rubidium manganese bromide Rb$_3$Mn$_2$Br$_7$ (space group I4/mmm, No. 139); r2SCAN+U+rVV10; total magnetic moment per atom: 0.0 μ_B/atom
FeRuGa intermetallic (space group Amm2, No. 38); r²SCAN; total magnetic moment per atom: 1.1 μ_B/atom
FePt$_5$ intermetallic (space group Cmmm, No. 65); r²SCAN; total magnetic moment per atom: 0.9 μ_B/atom
krautite MnHAsO$_4$·H$_2$O; r2SCAN+U+rVV10; total magnetic moment per atom: 0.0 μ_B/atom
nickel perchlorate (space group R$\bar{3}$, No. 148); r2SCAN+rVV10; total magnetic moment per atom: 0.2 μ_B/atom
YScIn$_2$ intermetallic (space group Pmmm, No. 47); r²SCAN; total magnetic moment per atom: 0.0 μ_B/atom
GdB3O6 (space group C2/c); r²SCAN; total magnetic moment per atom: 0.7 μ_B/atom
Rh2In3 (space group I4/mmm); r2SCAN+rVV10; total magnetic moment per atom: 0.0 μ_B/atom
iron platinum silicide FePtSi$_2$ (space group P4/mmm, No. 123); mBEEF; total magnetic moment per atom: 0.4 μ_B/atom
C$_8$H$_2$Ni$_2$O$_6$ (space group R3m, No. 160); r2SCAN+rVV10; total magnetic moment per atom: 0.0 μ_B/atom
Rh2CoSb (space group I4/mmm); r²SCAN; total magnetic moment per atom: 0.6 μ_B/atom; vs measured: saturation moment per atom = 0.65 μB (tetragonal D0_22 Heusler, single crystal, 2 K, magnetometry)
BaNiS$_2$O$_8$ (space group R$\bar{3}$, No. 148), keeping the BaNiSe$_2$O$_8$ lattice; HSE06; total magnetic moment per atom: 0.2 μ_B/atom